DFT results

| formula | symmetry | theory | remark | result | measured |
|---|---|---|---|---|---|
| NdFe5Ga7 | Imm2 | r²SCAN | 4f moments left out | maximum local magnetic moment 2.76 μ_B; saturation magnetisation μ_0M_s 0.72 T; absolute DOS spin polarization at E_F 37 %; magnetic energy difference ΔE = E_other − E_FM (lowest-energy other order) 24 meV per magnetic atom | - |
| Y3ThMn4Si4 | P4mm | r²SCAN | - | maximum local magnetic moment 3.60 μ_B; saturation magnetisation μ_0M_s 0.00 T; absolute DOS spin polarization at E_F 0.00 %; magnetic energy difference ΔE = E_other − E_FM (lowest-energy other order) -151 meV per magnetic atom | - |
| YMoF6 | R-3 | r²SCAN | - | maximum local magnetic moment 1.73 μ_B; saturation magnetisation μ_0M_s 0.00 T; magnetic energy difference ΔE = E_other − E_FM (lowest-energy other order) -2 meV per magnetic atom | - |
| Pb2Cu9O8 | P-1 | r2SCAN+U+rVV10 | the magnetic order is undecided | maximum local magnetic moment 0.61 μ_B; saturation magnetisation μ_0M_s 0.04 T; absolute DOS spin polarization at E_F 100 %; magnetic energy difference ΔE = E_other − E_FM (lowest-energy other order) -9.3 meV per magnetic atom | - |
| Sr6Ni | Cmcm | r²SCAN | - | maximum local magnetic moment 0.34 μ_B; saturation magnetisation μ_0M_s 0.00 T; absolute DOS spin polarization at E_F 0.00 %; magnetic energy difference ΔE = E_other − E_FM (lowest-energy other order) -43 meV per magnetic atom | - |
| UTi3Tc4 | Pmmm | r²SCAN | - | maximum local magnetic moment 0.66 μ_B; saturation magnetisation μ_0M_s 0.00 T; absolute DOS spin polarization at E_F 0.00 %; magnetic energy difference ΔE = E_other − E_FM (lowest-energy other order) -4 meV per magnetic atom | - |
| CaFe3Ti4O12 | Im-3 | r2SCAN+U | the magnetic order is undecided | maximum local magnetic moment 3.42 μ_B; saturation magnetisation μ_0M_s 0.67 T; magnetic energy difference ΔE = E_other − E_FM (lowest-energy other order) 0.0 meV per magnetic atom | ordered moment = 3.78 μB (for Fe, 1.5 K, neutron powder diffraction) |
| CaCu4O3 | Pmma | r²SCAN | - | maximum local magnetic moment 0.52 μ_B; saturation magnetisation μ_0M_s 0.00 T; absolute DOS spin polarization at E_F 0.00 %; magnetic energy difference ΔE = E_other − E_FM (lowest-energy other order) -94 meV per magnetic atom | - |
| LuNiO2 | C2/m | r2SCAN+U | - | maximum local magnetic moment 0.94 μ_B; magnetic energy difference ΔE = E_other − E_FM (lowest-energy other order) -2 meV per magnetic atom | - |
| MnFeSc2O6 | P31m | r2SCAN+U | the magnetic order is undecided | maximum local magnetic moment 3.87 μ_B; saturation magnetisation μ_0M_s 0.04 T; magnetic energy difference ΔE = E_other − E_FM (lowest-energy other order) -115 meV per magnetic atom | - |
| BaCoN | Cmcm | PBEsol | - | maximum local magnetic moment 0.99 μ_B; saturation magnetisation μ_0M_s 0.00 T; absolute DOS spin polarization at E_F 0.00 %; magnetic energy difference ΔE = E_other − E_FM (lowest-energy other order) -20 meV per magnetic atom | - |
| Ba6Si | P2_1/c | r²SCAN | - | maximum local magnetic moment 0.22 μ_B; saturation magnetisation μ_0M_s 0.02 T; absolute DOS spin polarization at E_F 23 % | - |